First-principles data

According to SevenNet-0+D3(BJ) (machine-learned potential), Cs2CaMgAg2S4 in C222 has a mean atomic volume of 28.2 A^3/atom.
At the DFT-r2SCAN level, Ga2PdRu in Fm-3m, cubic shows a mean atomic volume of 13.9 A^3/atom.
At the DFT-r2SCAN level, BiLa3O6 in R-3, rhombohedral shows a mean atomic volume of 18.1 A^3/atom.
According to DFT-HSE06, SrTiH4 in R-3m (at 4 GPa) has a mean atomic volume of 10.0 A^3/atom.
According to DFT-r2SCAN, Ga3TiSi2 in P4/mbm, tetragonal has a mean atomic volume of 16.7 A^3/atom.
According to DFT (LDA), AuCuIn2Se2Te2 in C2 has a mean atomic volume of 28.1 A^3/atom.
At the DFT-r2SCAN level, ZnCo2CrC in P4/mmm, tetragonal shows a mean atomic volume of 10.9 A^3/atom.
At the PET-MAD-S 1.6 (machine-learned potential) level, CSi9 in R3m, rhombohedral shows a mean atomic volume of 18.1 A^3/atom.
At the DFT-r2SCAN level, Al3Mg2 in R-3m, rhombohedral shows a mean atomic volume of 18.4 A^3/atom.
At the DFT-PBEsol level, In2Al4As5Bi in P3m1, trigonal (biaxially strained by -1.5% in the (0001) plane) shows a mean atomic volume of 25.4 A^3/atom.
According to PET-MAD-S 1.6 (machine-learned potential), Nb5Mo4Ru in P4/mmm has a mean atomic volume of 16.6 A^3/atom.
At the DFT-r2SCAN level, Pu3SrRb4O12 in Im-3m, cubic shows a mean atomic volume of 16.4 A^3/atom.
According to DFT-r2SCAN, KLiO2 in P21/m has a mean atomic volume of 13.4 A^3/atom.
At the DFT-r2SCAN level, Ga2NbV2 in P4/mbm, tetragonal (-2.4% uniaxial strain parallel to [110]) shows a mean atomic volume of 14.7 A^3/atom.
At the DFT (LDA) level, Ti2PtS3Se3 in P3m1, trigonal shows a mean atomic volume of 19.1 A^3/atom.
According to DFT-HSE06, NbRuK2O6 in Fm-3m, cubic has a mean atomic volume of 12.1 A^3/atom.
According to r2SCAN+rVV10, MoLa3As5 in P4bm, tetragonal has a mean atomic volume of 25.0 A^3/atom.
According to DFT-HSE06, ordered Cd0.5Hg0.25Zn0.25S in Pmm2, orthorhombic has a mean atomic volume of 24.1 A^3/atom.
According to DFT-HSE06, Cs3TlTe2O6 in P-3, trigonal has a mean atomic volume of 26.1 A^3/atom.
According to r2SCAN0, MnMg31O32 in Pm-3m, cubic has a mean atomic volume of 9.2 A^3/atom.
At the DFT-HSE06 level, ordered Rb0.5K1.5N2F in Cm, monoclinic (pressure: 5 GPa) shows a mean atomic volume of 17.0 A^3/atom.
According to DFT-r2SCAN, Pd12Hf3Mg in P4/mmm, tetragonal has a mean atomic volume of 15.7 A^3/atom.
Experiment gives HfNa2Si2O7 (P-1) a volume of 12.39 Å³/atom (293 K, diffraction). At the DFT-r2SCAN level, HfNa2Si2O7 in P-1, triclinic shows a mean atomic volume of 12.4 A^3/atom.
According to PET-MAD-S 1.6 (machine-learned potential), Y4Ba3O9 in R3, rhombohedral (biaxially strained by +2.4% in the (0001) plane) has a mean atomic volume of 17.7 A^3/atom.